Computed values

| crystal | symmetry | case | theory | remark | result | experimental value |
|---|---|---|---|---|---|---|
| rhombohedral Y2PtTe | R3m, no. 160 | (11-20)-oriented surface, t_film = 6.2 Å | MVS | doubtful: the gap is so narrow that the bands may be crossed or inverted | calculated bandgap energy 0.03 eV | - |
| monoclinic ordered Zr0.5Ti0.5Se1.5Te0.5 | Cm, no. 8 | (100) in-plane biaxial strain of -2% | TM | - | DOS within ~0.2 eV of EF 0.234 states/eV per atom | - |
| xenotime thulium orthophosphate | - | - | optB88-vdW | - | volume 11.7 Å³/atom | volume = 11.62 Å³/atom (diffraction) |
| tetragonal AuInAl | P4/nmm, no. 129 | - | r²SCAN | - | real part ε1 of the complex permittivity for 633 nm light -1.2; absorptive part ε2 of the complex permittivity for 633 nm light 11 | - |
| monoclinic Ba2LaBiO6 | C2/m, no. 12 | hole-type charge carriers | r2SCAN+SOC | - | (S²σ/τ)_max at T = 300 K 21 ×10¹⁰ W/(m K² s); (S²σ/τ)_max at T = 600 K 31 ×10¹⁰ W/(m K² s); (S²σ/τ)_max at T = 900 K 36 ×10¹⁰ W/(m K² s) | - |
| orthorhombic vanadium(V) oxide | Cmcm, no. 63 | N dopant on an O site, Wyckoff site 8f, x = 0, y = 0.25, z = 0.57, chemical potentials fixed by the decomposition phases | r2SCAN+rVV10 with HSE06 band edges | - | formation energy at the VBM for charge state +3 -1.80 eV; formation energy at the VBM for charge state 0 5.58 eV; formation energy at the VBM for charge state -1 7.68 eV | - |
| cubic PdPtCuSb | F-43m, no. 216 | - | r²SCAN | - | DOS at EF 0.40 per eV per atom | - |
| PtSi2O4 | P21/c | -3% uniaxial strain along [100] | HSE | - | calculated Eg^dir 2.297 eV | - |